Simulation summary

monoclinic C<sub>12</sub>H<sub>9</sub>ClN<sub>4</sub>O<sub>6</sub> in P2<sub>1</sub> by r2SCAN+rVV10 => E_above_hull 411 meV/atom, cohesive energy 4.95 eV/atom, ρ 1.76 g/cm³
cubic HfCs<sub>2</sub>Cl<sub>6</sub> in Fm-3m by HSE06 => calculated band gap 5.18 eV; vs measured: optical gap 5.6 eV (powder, photoluminescence excitation maximum of the intrinsic 375 nm emission)
I41md NbAs(001) on Pm-3m YAg(110) by r2SCAN+rVV10 => minimum distance across the interface d<sub>min</sub> 2.79 angstrom
hexagonal Ba<sub>3</sub>Sb<sub>2</sub>P in P-62m by r2SCAN => powder SHG coefficient 12.2 pm/V, largest nonlinear optical coefficient d with fundamental and second harmonic polarised in the same direction 17.7 pm/V, Miller's ratio 0.032 pm/V
orthorhombic HfRbF<sub>5</sub> in Cmce by r2SCAN => ρ 5.71 g/cm³
monoclinic Ta<sub>7</sub>P<sub>4</sub> in C2/m by r2SCAN => ρλ figure of merit along the worst transport axis 24.9 ×10⁻¹⁶ Ω m²
orthorhombic Ti<sub>4</sub>BN<sub>2</sub> in Cmcm, (023)-oriented surface by r2SCAN => vacuum work function 3.61 eV
rhombohedral OsThH<sub>6</sub> in R-3m by r2SCAN => directional harmonic mean hole mass ⟨1/m<sub>h</sub>*⟩⁻¹ 2.320 m_e
triclinic ZrPt<sub>3</sub>C<sub>32</sub>S<sub>16</sub>F<sub>48</sub> in P-1 by HSE06 => calculated band gap 0.57 eV
tetragonal AlZnV<sub>2</sub> in P4/mmm by r2SCAN => density of states at the Fermi level 0.33 per eV per atom
Ba4NiPd in C2/c by r2SCAN+rVV10 => saturation magnetic polarisation J<sub>s</sub> 0.017 T, spin polarisation at the Fermi level -3 %
NdCrO3 in Pnma by r2SCAN+U+rVV10 => ρ 7.09 g/cm³, energy relative to competing phases -132 meV/atom; vs measured: density 7.088 g/cm³ (perovskite, from unit-cell volume)